DFT results

BP (No. 194), biaxial ε_∥ = -1.5%, (0001) plane by r2SCAN+rVV10 -> strain component in the direction normal to (0001) -0.073 %
ThNi2Si2 (I4/mmm), (101) surface, ending in half a plane of Th over Ni by r²SCAN -> displacement of surface thorium atoms away from the middle of the slab -0.26 Å
LaNi2Sn2 (No. 139) by r²SCAN -> DOS(E_F) (with SOC) 0.75 per eV per atom
Hf2ZnNi3Al2 (No. 115) by PET-OMat-S (machine-learned potential) (remark: without LO-TO splitting) -> top zone-centre optical mode 287 cm^-1
Ba6Ni5O15 (No. 155) by r²SCAN -> cell volume per atom 13.9 Å³ per atom
Cs3HoTm2Se6 (No. 12) by HSE06 (remark: 4f levels left out) -> theoretical direct band gap 3.08 eV
AgTeO3 (No. 14) by r²SCAN -> elastic stiffness C46 -4.0 GPa
CuInZrSe3 (No. 63) by r²SCAN -> high-frequency relative permittivity 13.9, lattice contribution to the static dielectric constant 48.5, refractive index 3.73, Δn 0.396, sub-bandgap reflectance 0.333, α_el 27.2 Å³ per formula unit
Hg2SnBr6 (No. 2) by r2SCAN+rVV10 shifted to the HSE06 gap -> principal refractive index at 589 nm (33° from b) 2.29, index of refraction at 589 nm for light polarized 41° from the c-axis 2.36, index of refraction at 589 nm for light polarized 50° from the c-axis 2.48
ZnBeGe2N4 (No. 82) by r²SCAN -> root-mean-square displacement of Zn along one axis at 0 K 0.038 Å, root-mean-square displacement of Be along one axis at 0 K 0.060 Å, root-mean-square displacement of Ge along one axis at 0 K 0.032 Å, root-mean-square displacement of N along one axis at 0 K 0.048 Å
In3N2P (No. 44), (100) surface, film thickness 3.7 Å by HSE06 -> CBM depth below vacuum 3.55 eV
GaSi3Se (No. 164), (01-12) surface by r2SCAN+rVV10 (remark: may be polar) -> surface energy γ 1.27 J m⁻²
Sr2Zn2As3 (No. 12), Ge dopant on an As site (Ge_{As}), most favourable growth environment for this defect, position 4i, (x, y, z) = (0.11, 0, 0.96) by r2SCAN with HSE06 band edges -> formation energy (E_F = E_g/2) 1.10 eV
B2 ScMg (Pm-3m), (110) surface by r²SCAN -> workfunction 3.80 eV
SrRhGa (No. 129) by HISS -> electronic density of states near the Fermi level (within about 0.2 eV) 0.133 states/eV per atom
BaFe(SeO4)2 (No. 2) by r2SCAN+U shifted to the HSE06 gap -> direct optical absorption onset E_onset at 1 μm⁻¹ 3.71 eV, theoretical blueshift of the absorption onset from the bandgap 0.96 eV, direct optical absorption onset E_onset at 10 μm⁻¹ 5.65 eV, direct absorption coefficient at 589 nm 0.00 per μm, theoretical maximum power conversion efficiency of a 0.5 μm thick solar cell from direct absorption 0.9 %
hexagonal Na3Sb (P63/mmc), at 2 GPa by r²SCAN -> cell volume per atom 26.8 Å³ per atom [experimental value: Na3Sb (P63/mmc) at ambient pressure: volume = 29.48 Å³/atom (diffraction)]
MgAg2SiS4 (No. 121), using the MgAg2GeS4 cell parameters by GGA-PBEsol -> softest optical mode frequency at q = 0 (negative if unstable) 54.24 cm^-1, average high-frequency dielectric constant 6.109, long-wavelength refractive index n_∞ averaged over polarisation directions 2.472
Na5ReN4 (No. 59) by r²SCAN -> energy above the hull (EAH) 0.0 meV atom⁻¹, atomisation energy per atom 3.65 eV per atom, density 3.86 g/cc, spin-orbit-corrected formation energy per atom -0.431 eV per atom
Au7Sn2Ge2 (No. 12) by r²SCAN -> unscreened Drude plasma frequency ħω_p 5.09 eV, minimum unscreened ħω_p over polarizations 3.99 eV, lowest plasmon energy 11.42 eV, LSPR quality factor −ε′/ε″ (λ = 633 nm) 0.87, solar absorptance of an opaque sample 25 %, luminous transmittance of a 10 nm thick film 19 %
B5N3As2 (No. 8), biaxial ε_∥ = -1%, (001) plane by r²SCAN -> distance from arsenic to the furthest atom in its first coordination sphere 2.064 Å, strain component in the direction normal to (001) 0.390 %
CsRb4F5 (C2/m) by r2SCAN+D3(BJ) -> electron effective mass 0.46 m₀
Cu3MoO3F3 (No. 146) by r²SCAN (remark: signs depend on the cell's orientation) -> SHG tensor component d33 49.5 pm/V, SHG tensor component d31 -48.5 pm/V, SHG tensor component d22 21.0 pm/V, SHG tensor component d11 5.23 pm/V
Y3Rh3Ga8 (No. 71), neutral Rh vacancy (V_{Rh}), Wyckoff 2d, x = 0.5, y = 0, z = 0.5, rhodium-rich growth conditions by r²SCAN -> defect formation energy without geometry optimisation 1.78 eV, net moment change 0.0 μ_B